| formula | volume of the conventional unit cell, experimental |
|---|---|
| HoP (Fm-3m, Z = 4, diffraction) | 178.1 Å³, or 22.26 Å³ per atom |
| Rb2TlAu3 (Pmma, 12 atoms per cell, 293 K, diffraction) | 345.1 Å³, or 28.76 Å³ per atom |
| KBrF4 (I4/mcm, 24 atoms per cell, single crystal, 100 K, single-crystal X-ray diffraction) | 411.2 Å³, or 17.13 Å³ per atom |
| YBa2Cu3O6 (tetragonal, P4/mmm, Z = 1, 5 K) | 175.2 Å³, or 14.60 Å³ per atom |
| SmN (NaCl type, Fm-3m, Z = 4) | 128.5 Å³, or 16.06 Å³ per atom |
| CuFe2Ge2 (Pmma, 10 atoms per cell, 295 K, powder X-ray diffraction) | 134 Å³, or 13.40 Å³ per atom |
| MgB2 (hexagonal, P6/mmm, Z = 1) | 29.05 Å³, or 9.68 Å³ per atom |
| PbWO4 (I41/a, Z = 4, 290 K, diffraction) | 359.8 Å³, or 14.99 Å³ per atom |
| Li2CN2 (I4/mmm, 10 atoms per cell, X-ray diffraction) | 117.8 Å³, or 11.78 Å³ per atom |
| MoP (P-6m2, 2 atoms per cell) | 28.64 Å³, or 14.32 Å³ per atom |
| BeO (bromellite, wurtzite type, P63mc, 4 atoms per cell) | 27.2 Å³, or 6.80 Å³ per atom |
| FeS (troilite, P-62c, Z = 12, 300 K) | 361.2 Å³, or 15.05 Å³ per atom |